Simulation summary

When MnRh (P4/mmm) is measured, the ordered moment is 2.3 μB (tetragonal CuAu (L1_0) type, for Mn, 77 K, neutron diffraction). At the r2SCAN+SOC level, L10 MnRh (P4/mmm) shows an electronic DOS in a window of about ±0.2 eV centered on the Fermi energy of 0.860 states/eV per atom, a highest spin magnetic moment among all atomic sites of 3.732 Bohr magnetons and a largest single-atom μ_orb (magnitude) of 0.015 Bohr magnetons.

At the LDA level, ScCo2 (Fd-3m) shows an electronic DOS in a window of about ±0.2 eV centered on the Fermi energy of 1.250 states/eV per atom and a highest spin magnetic moment among all atomic sites of 0.000 Bohr magnetons.

At the r²SCAN level, LaCuPb (P63mc) (-1.5% biaxial strain in the (10-10) plane) shows an electronic DOS in a window of about ±0.2 eV centered on the Fermi energy of 0.182 states/eV per atom, an elastic strain energy of 4.026 meV/atom and a mean in-plane normal stress in the tension-positive convention of -1.719 GPa.

According to r²SCAN, Pd3Rh (Pm-3m, no. 221) (constrained to the Pd3Ag lattice) has an electronic DOS in a window of about ±0.2 eV centered on the Fermi energy of 1.899 states/eV per atom, a direction-averaged Drude plasma frequency of 7.041 eV and a ⟨ρλ⟩ (orientational average) of 4.542 10⁻¹⁶ Ω m².

According to BLYP, the (100) surface of SrPdP (I41md) (10.5 Å film) has an electronic DOS in a window of about ±0.2 eV centered on the Fermi energy of 0.569 states/eV per atom.

At the OFR2 level, TiRuAl2 (P4/mmm, no. 123) shows an electronic DOS in a window of about ±0.2 eV centered on the Fermi energy of 0.862 states/eV per atom and a mean Fermi velocity ⟨vF⟩ of 3.235 10⁵ m/s.

At the HISS level, CaCoCu2 (R3m, no. 160) shows an electronic DOS in a window of about ±0.2 eV centered on the Fermi energy of 0.344 states/eV per atom, an electron spin polarization in an energy window around EF of -7.30 % and a highest spin magnetic moment among all atomic sites of 1.953 Bohr magnetons.

At the r2SCAN+SOC level, Ca3PdCu (P21/m, no. 11) shows an electronic DOS in a window of about ±0.2 eV centered on the Fermi energy of 0.447 states/eV per atom.

Experimentally, Cu2MnSnS4 (I-42m) has an ordered moment of 4.28 μB (for Mn, at 2 K, by neutron diffraction, on a single crystal). According to LDA, stannite-type copper manganese tin sulfide has an electronic DOS in a window of about ±0.2 eV centered on the Fermi energy of 0.150 states/eV per atom, an electron spin polarization in an energy window around EF of 27.78 % and a highest spin magnetic moment among all atomic sites of 4.371 Bohr magnetons.

At the r2SCAN+SOC level, SrMgRh2Ge2 (P-3m1, no. 164) (constrained to the CaMgRh2Ge2 lattice) shows an electronic DOS in a window of about ±0.2 eV centered on the Fermi energy of 0.510 states/eV per atom.

According to AM05, Ba2MnZn2As2O2 (I4/mmm, no. 139) has an electronic DOS in a window of about ±0.2 eV centered on the Fermi energy of 0.299 states/eV per atom, an electron spin polarization in an energy window around EF of -71.07 % and a highest spin magnetic moment among all atomic sites of 4.185 Bohr magnetons.

According to AM05, dinickel boride (I4/mcm, no. 140) (under uniaxial strain of -0.5% in the [001] direction) has an electronic DOS in a window of about ±0.2 eV centered on the Fermi energy of 0.623 states/eV per atom.